crystal  symmetry  case  method  remark  atomic volume [Å^3/atom]  experimental value
tetragonal Rh2CoYB  P4/mmm, no. 123  -  r2SCAN  -  14  -
MgHfPd2Zn  C2/m  -  r2SCAN  -  17  -
tetragonal V4MgO5  I4/m, no. 87  -  r2SCAN+U  -  10  -
monoclinic Co2Mg3Nd4  P2/m, no. 10  -  r2SCAN  -  26  -
tetragonal SrCs2F4  I4/mmm, no. 139  -  PBEsol  -  23  -
Ce3AmV4O16  P-4m2  -  r2SCAN+U  -  15  -
rhombohedral ZrSe2  R-3m, no. 166  -  SCAN+rVV10  -  26  -
monoclinic Ag3Pd3CaSr2Ba3  C2, no. 5  -  PBEsol  -  29  -
half-Heusler InLiGe  -  -  SevenNet-0 (machine-learned potential)  -  22  -
LiAlGe2Si5As2  C2/m  -  r2SCAN  -  21  -
monoclinic InNaK2I4  P2/m, no. 10  [010] axis strained uniaxially by -0.75%  mBEEF  -  43  -
monoclinic SnGa4Co6Ge3  C2, no. 5  -  PBEsol  doubtful: it relaxed to a cell whose proportions differ from the given one's by over 8%  13  -
orthorhombic TiLi4O4  Cmcm, no. 63  -  r2SCAN  -  10  -
rhombohedral Ge9C  R3m, no. 160  -  vdW-DF-cx  -  21  -
orthorhombic UP2O7  Pna2_1, no. 33  -  r2SCAN+U  -  13  volume 13.00 Å³/atom (diffraction)
monoclinic GaSrO  P2/m, no. 10  -  r2SCAN  -  20  -
tetragonal Al3Co2Ir  P4/mmm, no. 123  -  PBEsol  -  12  -
hexagonal ScYLa2O6  P-6m2, no. 187  -  PBEsol  -  19  -
rhombohedral SnCdCl6  R-3, no. 148  -  PET-OMat-S (machine-learned potential)  -  26  -
WZ InP  -  -  PET-MAD-S 1.6 (machine-learned potential)  -  26  InP (F-43m): volume 25.27 Å³/atom (diffraction)
monoclinic BiGaSr2O6  C2/m, no. 12  -  LDA  -  13  -
cubic NiV6Si  Pm-3, no. 200  -  r2SCAN  -  13  -
monoclinic Pd3Ca4  C2/c, no. 15  -  r2SCAN  -  26  -
monoclinic Si2C3  C2/m, no. 12  -  r2SCAN  -  10  -
tetragonal YNbO4  I41/a  -  HSE06  -  12  YNbO4 (C2/c): volume 12.36 Å³/atom (diffraction)
CrCl2  Pnnm  -  vdW-DF2  -  25  volume 22.88 Å³/atom (diffraction)
Ta2Nb2Cr6CoNi  P2/m  -  r2SCAN+rVV10  -  13  -
monoclinic C18H16O2  P2_1/c, no. 14  -  SevenNet-l3i5+D3(BJ) (machine-learned potential)  doubtful: it relaxed to a cell whose proportions differ from the given one's by over 8%  9  -
trigonal Zn2Ag2Pb3P4  P-3m1, no. 164  -  PET-OMat-S (machine-learned potential)  -  22  -
orthorhombic Ti7Ge3O20  Cmmm, no. 65  -  r2SCAN  -  10  -
tetragonal ErS2  P4/nmm, no. 129  -  r2SCAN  -  19  -
orthorhombic SbInO3  Pnma, no. 62  -  MACE-MPA-0 (machine-learned potential)  -  14  -